At the r2SCAN level, Mo substituting for Cr (site 2 of 2) in Cr4AuGeC2 in P-6m2 (1 in 16) (remark: doubtful: the cells may be in different spin or electronic states, so their differences needn't come from the stated change) shows a cell parameter a of 2.998 angstrom, a c-axis lattice parameter of 12.55 angstrom, a ⟨dNN⟩ (dopant site, 3-fold coordination) of 2.065 angstrom and a volumetric strain based on volume per atom of 7.738 %. At the r2SCAN level, W_Mg in antifluorite CMg2 (1 in every 32 substituted) shows a cell parameter a of 5.422 angstrom, a ⟨dNN⟩ (dopant site, 4-fold coordination) of 2.202 angstrom and a volumetric strain based on volume per atom of -0.023 %. According to r2SCAN+D3, Rh2SnV in #139 has a cell parameter a of 4.092 angstrom and a c-axis lattice parameter of 7.162 angstrom. Measurements on Rh2SnV (I4/mmm) find a = 4.062, c = 7.291 Å (tetragonally distorted Heusler). According to HSE06, S3Sc2 in #70 has a cell parameter a of 7.419 angstrom, a b-axis lattice constant of 10.41 angstrom and a c-axis lattice parameter of 22.09 angstrom. According to r2SCAN+D3(BJ), C10H8ClN3 in #2 (remark: doubtful: two programs disagree under rVV10) has a cell parameter a of 3.725 angstrom. Experimentally, C10H8ClN3 (P-1) has a = 3.775, b = 10.059, c = 12.012 Å (single crystal, 100 K, single-crystal X-ray diffraction, on the paper's own axes). According to PBEsol, FeNi2Pd6 in #69 (+1.2% (001) biaxial strain) has a cell parameter a of 3.867 angstrom, a b-axis lattice constant of 11.15 angstrom, a c-axis lattice parameter of 11.28 angstrom, a crystal density of 11.09 g/cm^3, an average distance from each atom to its closest neighbor of 2.572 angstrom and a d_min(Pd–first shell) of 2.569 angstrom. According to r2SCAN, AuInLa3Mg2Pt2 in #38 has a cell parameter a of 4.228 angstrom, a b-axis lattice constant of 13.32 angstrom, a c-axis lattice parameter of 7.709 angstrom, a crystal density of 8.926 g/cm^3, an average distance from each atom to its closest neighbor of 2.945 angstrom and a shortest nearest-neighbor distance of 2.774 angstrom. According to r2SCAN, AlMn in #221 has a cell parameter a of 3.037 angstrom, a crystal density of 4.858 g/cm^3, an average distance from each atom to its closest neighbor of 2.630 angstrom, a d_min(Al–first shell) of 2.630 angstrom and a longest Al bond length in the first coordination shell of 2.630 angstrom. Measurements on AlMn (Pm-3m) find a = 2.98 Å (CsCl type). Measurements on AlMn (τ (L1_0), P4/mmm) find a density of 5.2 g/cm³.